DFT results

Formula, Space group, Theory, V/N [Å^3/atom], experimental value
CdCsSb, "P63mc, No. 186", r²SCAN, 45.2, -
CN2Zn, "I-42d, No. 122", r²SCAN, 13.1, "volume 13.16 Å³/atom (293 K, diffraction)"